| formula | symmetry | theory | estimated Ce³⁺ 5d–4f photoluminescence (PL) energy [eV] |
|---|---|---|---|
| monoclinic RbBa2Sr2Ca2H5S4 | C2/m, #12 | an estimate of Ce³⁺'s light (r²SCAN+U ΔSCF and a learned potential's force constants, scaled to measurement) | 1.98 |
| orthorhombic SrB4O7 | Pmn21, #31 | an estimate of Ce³⁺'s light (PBEsol ΔSCF and a learned potential's force constants, scaled to measurement) | 4.13 |